Computed values

[HSE06+D3] TeSeO4 in P42/n: average volume per atom = 15.0 Å³ per atom; vs lab value: TeSeO4 (P1): volume 15.14 Å³/atom (diffraction)
[r²SCAN] CrMn5Co6 in Immm, no. 71: average volume per atom = 11.8 Å³ per atom
[GGA-PBEsol] Cr3Co in Pm-3n, no. 223: average volume per atom = 10.9 Å³ per atom
[r²SCAN] K3Mg2Mn4Zn6P9 in Cm, no. 8: average volume per atom = 20.6 Å³ per atom
[r²SCAN] FeCoAl2 in P4/mmm, no. 123: average volume per atom = 11.9 Å³ per atom
[r²SCAN] Zr2TiNi2 in Immm, no. 71: average volume per atom = 16.8 Å³ per atom
[r2SCAN+rVV10] BaCu2SiS4 in I-42m, no. 121: average volume per atom = 20.4 Å³ per atom
[r²SCAN] Mg3HgAl4Se10 in C2: average volume per atom = 26.0 Å³ per atom
[r²SCAN] FeTa3N6 in Cm: average volume per atom = 12.3 Å³ per atom
[LDA] Mg2TiO4 in C2/m: average volume per atom = 11.4 Å³ per atom
[r²SCAN] RbCdInF6 in Imma: average volume per atom = 19.2 Å³ per atom
[r²SCAN] Mg4Ag2Ga3 in C2/m, no. 12: average volume per atom = 18.2 Å³ per atom
[AM05] CdHg3STe3 in Amm2: average volume per atom = 33.3 Å³ per atom
[GGA-PBEsol] SrHfO3 in Cmcm, no. 63, +2% biaxial strain in the (001) plane: average volume per atom = 13.9 Å³ per atom
[r²SCAN] TaVSi4 in Cm, no. 8: average volume per atom = 15.0 Å³ per atom
[MACE-MPA-0 (machine-learned potential)] Hf2ZrTiO8 in P-42m, no. 111, -0.5% biaxial strain in the (001) plane: average volume per atom = 11.0 Å³ per atom
[r²SCAN] AuLi in Pmma, no. 51: average volume per atom = 15.1 Å³ per atom
[r2SCAN+rVV10] Ba2MnTe3 in Cmcm: average volume per atom = 38.2 Å³ per atom; vs lab value: Ba2MnTe3 (Pnma): volume 36.36 Å³/atom (diffraction)
[r2SCAN+rVV10] NaSrInCl6 in P-31c, no. 163: average volume per atom = 27.2 Å³ per atom
[r2SCAN+rVV10] VO(AsO4) in P4/n, no. 85: average volume per atom = 11.4 Å³ per atom; vs lab value: VO(AsO4) (P21/c): volume 11.92 Å³/atom (298 K, diffraction)
[r2SCAN+rVV10] CsHo2Ag3Te5 in Cmcm, no. 63: average volume per atom = 30.6 Å³ per atom; vs lab value: volume 30.92 Å³/atom (293 K, diffraction)
[r2SCAN+rVV10] LiGeCl3 in R3m, no. 160: average volume per atom = 25.2 Å³ per atom
[r²SCAN] Ba7La in Fm-3m, no. 225: average volume per atom = 61.6 Å³ per atom
[r²SCAN] RaHg5 in P6/mmm: average volume per atom = 29.8 Å³ per atom